First-principles data

When Rh₃Ni₂Y (#191) is calculated with DFT (r2SCAN), the plasma frequency ω_p is 5.01 eV, the root mean square (RMS) electron velocity on the Fermi surface is 4.01 ×10⁵ m/s, the λ × ρ_0 is 8.57 ×10⁻¹⁶ Ω m², the lowest Drude plasma frequency is 4.65 eV, the maximum plasma energy ħω_p is 5.18 eV and the product of bulk resistivity and mean free path (ρ_0λ) along the optimal axis is 8.43 ×10⁻¹⁶ Ω m². When Zn₂CaP₂ (#164) is calculated with DFT (r2SCAN), the cell volume per atom is 19.0 Å3/atom. Experimentally, it has a volume of 19.31 Å³/atom (diffraction). We ran hybrid DFT (HSE06) on IrFe₂Ba₃O₉ (#164) and found that its calculated band gap is 1.84 eV. When AuPd₈Si₂ (#1) is calculated with DFT (r2SCAN), the cell volume per atom is 15.1 Å3/atom. When Pt₃Rh (#123) is calculated with DFT (PBEsol), the density of states within about 0.2 eV of the Fermi energy is 1.817 states/eV per atom and the Fermi velocity averaged over the Fermi surface is 3.355 10⁵ m/s. When bismuth scandate (#161) (at T = 300 K) is calculated with DFT (r2SCAN), the phonon frequency below which 50% of the heat is carried is 45 1/cm and the phonon frequency below which 90% of the heat is carried is 209 1/cm. When MoSr₃O₆ (#14) is calculated with Boltzmann equation in r2SCAN, the proportion of the phonon thermal conductivity due to interband tunnelling at room temperature in r2SCAN is 31 %, the ratio of κ_L in the most conductive direction to that in the least conductive at room temperature (Boltzmann transport, r²SCAN) is 1.18, the smallest eigenvalue of the κ_L tensor at room temperature (r2SCAN-BTE) is 1.52 W/m·K, the mean relative phonon linewidth at room temperature (r2SCAN) is 5.6 % and the average lattice thermal conductivity at room temperature from the Boltzmann transport equation with r2SCAN is 1.62 W/m·K. When CdMg₂S₂Te (#36) (biaxially strained by +1.5% in the (001) plane) is calculated with DFT (r2SCAN), the effective mass of electrons is 0.22 m_0. We ran DFT (r2SCAN) on Al₃Ti₂ (#43) and found that its C44 is 78.9 GPa, its C55 is 87.2 GPa and its C66 is 57.4 GPa. When Zn2SeTe (Pmn21) is calculated with DFT (r2SCAN), the effective mass of electrons is 0.12 m_0. We ran DFT (r2SCAN) on ordered Mg₀.₅Zn₀.₅S (#115) and found that its conduction-band effective mass parallel to the ab plane is 0.24 m_0 and its electron effective mass along c is 0.26 m_0. We ran DFT (PBEsol) on wurtzite-kesterite copper zinc silicon sulfide and found that its effective mass of electrons is 0.20 m_0. When Ga₄ZnCu (#140) is calculated with DFT (r2SCAN), the ρ × λ (worst axis) is 13.7 ×10⁻¹⁶ Ω m². We ran TM on BiU₂SbTe₂ (#115) (1:1 superlattice) and found that its density of states within about 0.4 eV of the Fermi energy is 1.139 states/eV per atom, its spin polarisation near the Fermi level is 78.68 % and its highest spin moment of any atom is 2.553 μ_B. We ran r2SCAN with spin–orbit coupling on NaSiBO₄ (#173) and found that its r2SCAN+SOC band gap is 6.30 eV. We ran DFT (r2SCAN) on CrCa₁₆Si₇O₃₂ (#1) and found that its D_calc is 3.36 g cm⁻³, its ΔE vs. competing phases is 19 meV atom⁻¹ and its cohesive energy is 6.11 eV/atom. When PtHfSr₂O₆ (#12) is calculated with DFT (r2SCAN), the unit-cell edge length a is 9.822 Å, the cell parameter along the b axis is 5.659 Å, the unit cell dimension c is 5.723 Å, the D_calc is 8.266 g cm⁻³, the average nearest-neighbor distance ⟨d_NN⟩ is 2.117 Å and the interaxial angle β in the conventional cell is 125.5 degrees. We ran DFT (r2SCAN) on monoclinic zirconium molybdate (#15) (at T = 300 K) and found that its lattice thermal conductivity (k_L) is 2.3 W/m·K, its isotopically pure lattice thermal conductivity is 2.3 W/m·K, its κ_L at 100 nm grain size is 1.9 W/m·K, its lattice contribution to the thermal diffusivity is 0.99 mm²/s, its heat capacity at constant volume (C_v) is 2.30 MJ/(m³ K) and its C_v-weighted anharmonic phonon linewidth as % of frequency is 2.9. We ran r2SCAN+U on FeMnCaF₆ (#102) and found that its maximum phonon wavenumber is 509 1/cm, its highest LO phonon frequency at Γ is 509 1/cm, its average phonon frequency is 245 1/cm, its Debye characteristic temperature from the first moment of the phonon spectrum is 470 K, its width of the largest phonon bandgap is 0 1/cm and its phonon zero-point energy E_ZP is 45.6 meV atom⁻¹. We ran DFT (r2SCAN) on Hg3In2Te6 (C2) and found that its cell volume per atom is 35.7 Å3/atom. We ran DFT (r2SCAN) on CdS(0001) with a Hf overlayer and found that its specific interfacial energy is -1.17 J/m^2. We ran r2SCAN+rVV10 on Pnma Nb2C(100) on Pnna BiTaO4(100) (remark: this method failed a lab check: work of separation) and found that its ideal work of separation is 3.08 J/m^2. When MgCa₂BaSi₂O₈ (#164) is calculated with DFT (r2SCAN), the ΔE(VB1–VB2) is 0.13 eV. When CuZrY₂ (#123) is calculated with DFT (r2SCAN), the electric field gradient (EFG) V_zz at copper nuclei is -1.65 ×10²¹ V/m², the electric field gradient asymmetry η at the copper nucleus is 0.00, the absolute value of the nuclear quadrupole coupling constant of copper is 8.78 MHz and the frequency of the uppermost Cu NQR line is 4.39 MHz. We ran r2SCAN+U on chromium metaphosphate (#15) and found that its C46 is 5.5 GPa. We ran r2SCAN+U+rVV10 on Cs2CrCl6 (P63mc) and found that its effective density of states at the valence band edge at room temperature is 3.8e+20 cm^-3, its energy separation to the next valence band of the same spin is 0.00 eV and its energy spacing ΔE between the α- and β-spin valence-band tops is 0.00 eV. When potassium sulfide (#225) is calculated with hybrid DFT (HSE06), the calculated band gap is 3.36 eV. We ran r2SCAN+rVV10 on CeBaK₂Se₄ (#10) and found that its calculated minimum direct band gap is 0.85 eV. We ran DFT (PBEsol) on titanium(IV) nitride (#12) and found that its Voigt–Reuss–Hill shear modulus is 141.1 GPa, its Young's modulus (Voigt–Reuss–Hill average) is 350.0 GPa, its VRH Poisson's ratio is 0.240, its polycrystalline longitudinal elastic wave velocity v_l is 9.539 km s⁻¹ and its shear sound speed (polycrystalline) is 5.578 km s⁻¹. When IrMgGe (#62) is calculated with DFT (r2SCAN), the first-neighbor distance r(Ir–Ge) is 2.44 Å and the first-neighbor distance r(Mg–Ge) is 2.79 Å. We ran r2SCAN+rVV10 on HgAgSI (#51) and found that its E above hull is 0.0 meV atom⁻¹, its cohesive energy is 2.37 eV/atom, its D_calc is 6.76 g cm⁻³ and its formation energy per atom including spin-orbit coupling is -0.261 eV/atom. When HgAgSI (high-temperature orthorhombic) is measured, the density is 6.67 g/cm³ (directly measured density). We ran r2SCAN with hybrid band edges on amorphous La0.7Ba0.3O1.35 on Si (remark: a learned potential made the glass; this method failed its lab check) and found that its conduction-band offset ΔE_c (La₀.₇Ba₀.₃O₁.₃₅ minus Si) is 1.334 eV and its valence-band offset ΔE_v (barrier for holes from Si into La₀.₇Ba₀.₃O₁.₃₅) is 2.207 eV.